Calculated properties

* La5Al4Br4 (space group I4/mcm), (105) surface, ending in Br over Br (out of AlBr), La (out of La3Al2), La, AlBr, Br, La2Al2 (out of La3Al2), Br, La, AlBr, Al (out of AlBr), La and La3Al2: r²SCAN+rVV10 work function 3.33 eV
* Bi10Se3(0001) surface (space group No. 166): r²SCAN+rVV10 work function 4.16 eV
* Fe3Zn10(0 1 0) surface (space group No. 42): r²SCAN work function 4.39 eV
* Cu7Ge(1 1 0) surface (space group No. 225), terminated by half a plane of Cu, with Cu3Ge beneath: r²SCAN work function 4.43 eV
* Mg3Pd3Au2(0 4 1) surface (space group No. 55): r²SCAN work function 4.33 eV
* Pt(1 1 0) surface (space group No. 139), 21.3 Å thick film: OFR2 work function 5.52 eV [measured: Pt (Fm-3m): work function 5.4 eV ((110) face)]
* BaPdNiGa (space group R3m), (11-20) surface, 8.6 Å film: LDA work function 2.71 eV
* Y4ZrN5(1 0 0) surface (space group No. 87), YN-terminated, with ZrN beneath: r²SCAN work function 1.69 eV
* eta-carbide W6Fe6C(1 0 0) surface, terminated by half a plane of Fe, with 2 Fe and W beneath: r²SCAN work function 4.23 eV
* CaY2Te3, (010) film, t ≈ 9 Å, outermost Ca atoms replaced with Mg: rMS-RPBEl work function 2.68 eV
* Dy2Ni2Al(1 0 1) surface (space group No. 71), terminated by half a plane of Ni, with Dy beneath: r²SCAN work function 3.64 eV
* Ti3Mo2Pt (space group P4/mmm), (110) surface, 4.4 Å film: LDA work function 4.28 eV
* MgZrAs2(10-10) surface (space group No. 186): r²SCAN work function 4.72 eV
* Sc2Mg3Sn3(0001) surface (space group No. 193): r²SCAN work function 3.32 eV
* NiCu(01-12) surface (space group No. 166), NiCu-terminated, with NiCu beneath: r²SCAN work function 4.54 eV
* Co4Be3Ga2(0 1 0) surface (space group No. 123): r²SCAN work function 4.26 eV
* MgNi2Si2 (space group I4/mmm), (105) surface, no spin: r²SCAN work function 4.18 eV
* Hf3BeN(0 1 1) surface (space group No. 63): r²SCAN work function 3.76 eV
* Ca4Al2N (space group I41/amd), (110) surface, 6.8 Å film: r²SCAN+D3(BJ)-ATM work function 2.67 eV
* B2 VFe(1 1 0) surface, VFe-terminated, with VFe beneath: r²SCAN work function 4.56 eV
* MgNiIn4(1 5 0) surface (space group No. 63), spin polarisation off: r²SCAN+rVV10 work function 4.18 eV
* Co3GaPb2(10-11) surface (space group No. 191): r²SCAN work function 3.98 eV
* CaAu (space group Pnma), (210) surface: r²SCAN work function 3.05 eV
* MnFe4Ga(1 -2 2) surface (space group No. 2): r²SCAN work function 4.62 eV
* CuMnCr4Se8(3 1 1) surface (space group No. 216), terminated by 2 Se (out of 3 Se), with Se beneath: r²SCAN work function 5.54 eV
* Y2Mn3Al9 (space group Cmcm), (100) surface: r²SCAN work function 4.05 eV
* Y4Pd2InGe4(3 1 1) surface (space group No. 12): r²SCAN work function 3.88 eV
* HfWSi(1 0 0) surface (space group No. 62), 10.3 Å thick film: GGA-PBEsol work function 3.50 eV
* HfTa2N(1 0 0) surface (space group No. 129), 9.8 Å thick film: SOGGA work function 3.65 eV
* YAg2 (space group I4/mmm), (101) surface, ending in half a plane of Ag over Ag: r²SCAN work function 3.96 eV
* UZr5C6(1 0 -1) surface (space group No. 12): r²SCAN work function 3.27 eV
* Heusler Ni2MnGe(1 1 1) surface: r²SCAN work function 3.82 eV